Formula & Symmetry & Theory & Result & measured \\
\hline
CsCoCrCl6 & C2, no. 5 & HSE06 & theoretical direct gap E_g^dir 3.89 eV & - \\
Al2AsS4 & P4/nnc, no. 126 & HSE06 & theoretical direct gap E_g^dir 3.02 eV; theoretical electronic band gap E_g with SOC included 2.94 eV & - \\
Be2As2O7 & C2/c, no. 15 & HSE06 & theoretical direct gap E_g^dir 5.92 eV; theoretical electronic band gap E_g with SOC included 5.88 eV & - \\
Na2Ag2ThTe4 & C2/m, no. 12 & HSE06 & theoretical direct gap E_g^dir 1.05 eV; theoretical electronic band gap E_g with SOC included 0.97 eV; theoretical E_g^dir (with SOC) 0.97 eV & - \\
KAcTiS4 & P21/m & r2SCAN+rVV10 & theoretical direct gap E_g^dir 2.53 eV; theoretical electronic band gap E_g with SOC included 2.50 eV & - \\
In2(O2)F6 & Fmmm, no. 69 & r2SCAN+rVV10 & theoretical direct gap E_g^dir 2.81 eV & - \\
Rb2RhSe2 & Immm, no. 71 & HSE06 & theoretical direct gap E_g^dir 1.45 eV & - \\
Zn2NiRe2TeO14 & P-3, no. 147 & HSE06 & theoretical direct gap E_g^dir 2.67 eV; theoretical electronic band gap E_g with SOC included 2.67 eV & - \\
CdTi(SO4)3 & R3c & HSE06 & theoretical direct gap E_g^dir 4.05 eV; theoretical electronic band gap E_g with SOC included 4.01 eV & - \\
InSiS3 & P1, no. 1 & HSE06 & theoretical direct gap E_g^dir 3.57 eV; theoretical electronic band gap E_g with SOC included 3.50 eV & - \\
Ba(BrO3)2 & C2/c & r2SCAN & theoretical direct gap E_g^dir 4.88 eV & - \\
gallium antimonide (GaSb) & - & HSE06+D3 & theoretical direct gap E_g^dir 1.11 eV; theoretical electronic band gap E_g with SOC included 0.86 eV; ρ 5.75 g/cm³; decomposition energy (negative if stable) -186 meV per atom & band gap 0.81 eV (zincblende, 4 K), band gap 0.72 eV (zinc blende, 300 K, optical absorption), density 5610 kg/m³ (zincblende, 298 K) \\
Lu2O2Te & Pnma, no. 62 & HSE06 & theoretical direct gap E_g^dir 2.70 eV; theoretical electronic band gap E_g with SOC included 2.31 eV & - \\
YAgW2O8 & C2/m & HSE06 & theoretical direct gap E_g^dir 4.61 eV; theoretical electronic band gap E_g with SOC included 4.54 eV; ρ 7.49 g/cm³; decomposition energy (negative if stable) 3 meV per atom & - \\
Na4MgGe2Se6 & C2, no. 5 & HSE06 & theoretical direct gap E_g^dir 2.86 eV; theoretical electronic band gap E_g with SOC included 2.78 eV & band gap 2.53 eV, band gap 2.53 eV (UV-vis-NIR diffuse reflectance) \\
K2NaGaSb2 & Ibam, no. 72 & HSE06 & theoretical direct gap E_g^dir 1.18 eV; theoretical electronic band gap E_g with SOC included 0.93 eV; theoretical E_g^dir (with SOC) 1.02 eV & - \\
Cs3AcU2Se6 & C2/m & HSE06 & theoretical direct gap E_g^dir 1.09 eV & - \\
Na3NpZr2N6 & C2/m, no. 12 & HSE06 & theoretical direct gap E_g^dir 2.05 eV; theoretical electronic band gap E_g with SOC included 1.92 eV; theoretical E_g^dir (with SOC) 2.01 eV & - \\
K2CuBr3 & Pnma, no. 62 & HSE06 & theoretical direct gap E_g^dir 3.73 eV; theoretical electronic band gap E_g with SOC included 3.70 eV & - \\
Rb3U3Ge2O13 & P-62c, no. 190 & r2SCAN+U & theoretical direct gap E_g^dir 2.45 eV & - \\
cobalt phosphosulfide (CoPS) & Pca21, no. 29 & HSE06 & theoretical direct gap E_g^dir 2.55 eV; theoretical electronic band gap E_g with SOC included 2.11 eV & CoPS (pyrite-type derivative, tetragonal): band gap 0.4 eV (298 K) \\
CaNiF6 & R-3, no. 148 & HSE06 & theoretical direct gap E_g^dir 4.46 eV; theoretical electronic band gap E_g with SOC included 4.40 eV & - \\
Fr3AuS2 & R-3c, no. 167 & HSE06 & theoretical direct gap E_g^dir 2.65 eV; theoretical electronic band gap E_g with SOC included 2.60 eV; theoretical E_g^dir (with SOC) 2.60 eV & - \\
Cs4AgI2Cl & P2/m & r2SCAN+rVV10 & theoretical direct gap E_g^dir 2.39 eV; theoretical electronic band gap E_g with SOC included 2.36 eV & - \\